{"formula": "F2 Ni1 O6 Te2", "sg": "P3̄", "xc": "r2SCAN+rVV10", "volume [Å³/atom]": 13}
{"formula": "Fe1 Pd1 S2", "sg": "P6̄m2", "case": "at 16 gigapascals", "xc": "HISS", "remark": "doubtful", "volume [Å³/atom]": 15}
{"formula": "Ca2 Hf1 O4", "sg": "Pbam", "xc": "r2SCAN", "volume [Å³/atom]": 13}
{"formula": "sodium cyanate (NaOCN)", "sg": "R3m", "xc": "HSE06+D3", "volume [Å³/atom]": 14, "experiment": "volume = 13.93 Å³/atom (diffraction)"}